{"compound": "ZnInGaO4", "space_group": "R3m", "system": "Mn on Zn's site", "method": "DD-RSH-CAM", "(2+/3+) CTL above the VBM [eV]": 0.45, "(2+/3+) CTL below the CBM [eV]": 4.02, "(+/2+) CTL above the VBM [eV]": 0.83, "(0/+) CTL above the VBM [eV]": 2.54, "(0/+) CTL below the CBM [eV]": 1.93}
{"compound": "FeLi2F4", "space_group": "P21/c, No. 14", "method": "HSE06 hybrid DFT", "magnitude of the largest Fe magnetic moment within atomic spheres [μB]": 3.46}
{"compound": "Bi4Ca3Ba2", "space_group": "P21/c, No. 14", "method": "r2SCAN+rVV10", "mean Bader atomic volume of barium [Å3]": 31.3, "mean Bader atomic volume of calcium [Å3]": 16.1, "mean Bader atomic volume of bismuth [Å3]": 52.4}
{"compound": "GaNiY", "space_group": "Pnma, No. 62", "method": "r2SCAN meta-GGA", "yttrium 4d density of states at the Fermi energy per eV per yttrium atom": 0.59, "nickel 3d density of states at the Fermi energy per eV per nickel atom": 0.44, "gallium 4s density of states at the Fermi energy per eV per gallium atom": 0.034, "gallium 4p density of states at the Fermi energy per eV per gallium atom": 0.58}
{"compound": "Pb6HgSTe6", "space_group": "R3m", "method": "HSE06 hybrid DFT", "softest optical mode frequency at q = 0 (negative if unstable) [cm-1]": -29.71}
{"compound": "Ga2ZnMg3P2N8", "space_group": "P1, No. 1", "method": "PET-OMAD-S+D3(BJ) (machine-learned potential)", "formation enthalpy [eV per atom]": -0.91}
{"compound": "Ge2Sb2Se5", "space_group": "R3m, No. 160", "method": "r2SCAN+rVV10", "second-order elastic constant C44 [GPa]": 13.86, "Poisson's ratio (Voigt–Reuss–Hill average)": 0.284}
{"compound": "triclinic Mo2Ag2O7", "method": "BSE on r2SCAN", "linear dichroism in O K-edge XAS [Mb]": 3.04, "energy of the first O K-edge peak below the conduction band minimum (BSE) [eV]": 0.4}
{"compound": "C3BrN", "space_group": "P21/m, No. 11", "system": "at 3 GPa", "method": "GLLB-SC", "effective mass of electrons [m₀]": 0.95}
{"compound": "Ir12Y2Si7", "space_group": "P-3, No. 147", "method": "r2SCAN meta-GGA", "formation enthalpy [eV per atom]": -0.91}
{"compound": "MgNiPdSn", "space_group": "F-43m", "method": "r2SCAN meta-GGA", "reflectance at a wavelength of 450 nm [%]": 52, "reflectance at a wavelength of 550 nm [%]": 37, "reflectance at a wavelength of 633 nm [%]": 33, "reflectance at a wavelength of 650 nm [%]": 35}
{"compound": "Bi2O2Se", "space_group": "C2/c, No. 15", "system": "N on the O site (NO)", "method": "HSE06 hybrid DFT", "(+/3+) CTL above the VBM [eV]": 0.71, "(+/3+) CTL below the CBM [eV]": 0.90, "(−/+) CTL above the VBM [eV]": 0.89, "(−/+) CTL below the CBM [eV]": 0.72}
{"compound": "cubic NaBr(100)/β-SiB3(010) heterojunction", "method": "r2SCAN+rVV10 with HSE06 band edges", "E_v(NaBr) - E_v(SiB3) [eV]": -1.82, "E_c(NaBr) - E_c(SiB3) [eV]": 1.33}
{"compound": "PrKP4O12", "space_group": "C2/c, No. 15", "method": "r2SCAN meta-GGA", "remark": "4f levels left out", "E_above_hull [meV per atom]": 0.0, "density [g/cm^3]": 3.31}
{"compound": "hafnon (HfSiO4)", "method": "r2SCAN meta-GGA", "largest longitudinal-mode acousto-optic figure of merit [10⁻¹⁵ s³/kg]": 0.48, "highest value of the Brillouin figure n⁷p²/(ρv) [10⁻⁹ m² s/kg]": 41.4, "pressure dependence of the mean index of refraction d⟨n⟩/dP [10⁻³ per GPa]": -0.24, "maximum stress-optic coefficient [per TPa]": 7.15}
{"compound": "Cr5InS8", "space_group": "P1, No. 1", "method": "r2SCAN meta-GGA", "elastic tensor component C45 [GPa]": 0.5, "elastic tensor component C46 [GPa]": -1.1, "elastic tensor component C56 [GPa]": -6.5}
{"compound": "Hf10C9", "space_group": "C2/c, No. 15", "method": "r2SCAN meta-GGA", "hafnium 5d density of states at the Fermi energy per eV per hafnium atom": 0.27, "carbon 2p density of states at the Fermi energy per eV per carbon atom": 0.099}
{"compound": "Ti4CrGe3", "space_group": "I4/mcm", "method": "r2SCAN meta-GGA", "formation enthalpy [eV per atom]": -0.60}
{"compound": "(H3O)Na3(UO2)2(SeO3)4·H2O", "space_group": "P-1, No. 2", "method": "r2SCAN+rVV10", "elastic tensor component C24 [GPa]": 1.5, "elastic tensor component C25 [GPa]": -1.3, "elastic tensor component C26 [GPa]": -2.0, "elastic tensor component C34 [GPa]": 5.8, "elastic tensor component C35 [GPa]": 2.7, "elastic tensor component C36 [GPa]": -3.7}
{"compound": "MoTiC", "space_group": "R-3m, No. 166", "method": "rev-vdW-DF2", "electronic density of states near the Fermi level (within about 0.2 eV) [states/eV per atom]": 0.854}
{"compound": "Ga2BaTe4", "space_group": "P4/nbm, No. 125", "method": "r2SCAN+rVV10", "mean on-site force constant Φ_ii of Ba [N/m]": 53, "mean on-site force constant Φ_ii of Ga [N/m]": 123, "mean on-site force constant Φ_ii of Te [N/m]": 93}
{"compound": "Ta4Hf2C5", "space_group": "R-3m, No. 166", "system": "dilute solid solution of copper", "method": "r2SCAN meta-GGA", "dilute heat of solution of Cu [eV]": 2.08, "dissolution energy of copper at saturation [eV]": 2.08, "ΔV per Cu atom [Å3]": 9.0, "heat of solution at saturation minus that from the element [eV]": 0.00}
{"compound": "D0a TaNi3(010) deposited on cubic HfO2(111)", "method": "r2SCAN+rVV10 with HSE06 band edges", "remark": "this method failed a lab check: a barrier's change between two metals on one substrate", "electron barrier height [eV]": 1.31, "hole barrier height [eV]": 4.12}
{"compound": "Ni4FeLa", "space_group": "P-6m2, No. 187", "method": "r2SCAN meta-GGA", "σ_abs/V for a small spherical nanoparticle in water at λ = 400–700 nm [μm²/μm³]": 15, "σ_abs/V for a small spherical nanoparticle in water at λ = 700–1350 nm [μm²/μm³]": 3.6}
{"compound": "Cu2As", "space_group": "P4/nmm", "method": "r2SCAN meta-GGA", "rms vibrational amplitude of copper along a single axis at T = 0 K [Å]": 0.051, "rms vibrational amplitude of arsenic along a single axis at T = 0 K [Å]": 0.043}
{"compound": "RuNi3La2", "space_group": "R-3m, No. 166", "method": "r2SCAN meta-GGA", "Ni NQCC (absolute value) [MHz]": 13.2, "position of the highest-frequency peak in the nickel NQR spectrum [MHz]": 6.71, "main component V_zz of the EFG tensor at Ru [×10²¹ V/m²]": -10.1, "ruthenium electric field gradient (EFG) asymmetry parameter": 0.00, "Ru NQCC (absolute value) [MHz]": 113, "position of the highest-frequency peak in the ruthenium NQR spectrum [MHz]": 33.8}
{"compound": "AuZr3S", "space_group": "Cmcm, No. 63", "system": "temperature: 300, mass of: Au, mass: 91.2", "method": "Boltzmann equation in r2SCAN+rVV10, with Au's mass set to 91.2", "mean phonon Γ/ω at 300 K (r2SCAN BTE, atomic mass of one species altered) [%]": 1.71, "wave-like tunneling fraction of the lattice thermal conductivity at 300 K from the Boltzmann transport equation in r2SCAN with the mass of one element altered [%]": 5.64, "r2SCAN BTE 4ph share of heat-carrying phonon scattering at T = 300 K with mass substitution on one element [%]": 5.9, "mean free path above which phonons carry half of the heat at 300 K (Boltzmann transport equation, r²SCAN, altered mass for one element) [nm]": 14.8}
{"compound": "MnCo3F12", "space_group": "P-1, No. 2", "method": "r2SCAN+U", "transport spin polarization for the optimal current direction [%]": 0.00, "maximum altermagnetic splitting ΔE_max [eV]": 0.00, "mean altermagnetic spin-splitting energy ⟨ΔE⟩ [eV]": 0.000}
{"compound": "In2O3", "space_group": "R3m", "method": "HSE06 hybrid DFT", "theoretical direct gap E_g^dir [eV]": 2.48, "theoretical E_g^SOC [eV]": 2.03, "expt.": "In2O3 (bixbyite, Ia-3): band gap 2.9 eV (direct); In2O3 (cubic bixbyite, Ia-3): band gap 2.7 eV (single crystal, photoemission)"}
{"compound": "melt-quenched amorphous Si23Sb21Ag5Te51", "method": "r2SCAN+rVV10", "remark": "a learned potential made the glass; this method failed its lab check; its conductivities tend to be low", "Allen–Feldman thermal conductivity κ_AF at T = 600 K [W/(m·K)]": 0.128}
{"compound": "ZnNiC4N4", "space_group": "P42/mcm, No. 132", "system": "valence-band holes", "method": "HSE06+SOC", "remark": "The holes are so heavy that they may hop rather than move in bands, which the calculation assumes", "300 K Seebeck coefficient when doped to 1e+18 carriers per cubic centimeter [μV K⁻¹]": 810, "300 K Seebeck coefficient when doped to 1e+19 carriers per cubic centimeter [μV K⁻¹]": 611, "300 K Seebeck coefficient when doped to 1e+20 carriers per cubic centimeter [μV K⁻¹]": 412, "300 K Seebeck coefficient when doped to 1e+21 carriers per cubic centimeter [μV K⁻¹]": 209}
{"compound": "melt-quenched amorphous Hf0.51Zr0.29Lu0.12Si0.08O1.203N0.491", "method": "r2SCAN+rVV10", "remark": "a learned potential made the glass; this method failed its lab check; its conductivities tend to be low", "AF thermal conductivity at 300 K [W/(m·K)]": 0.782, "thermal diffusivity α at 300 K [mm²/s]": 0.325}